Calculated properties

Compound, Space group, Theory, Calculated energy gap [eV], measured
BiCdO2I, #38, HSE06+D3, 2.70, "BiCdO2I (alloy, I4/mmm): band gap 2.52 eV (nanostructure, optical absorption edge)"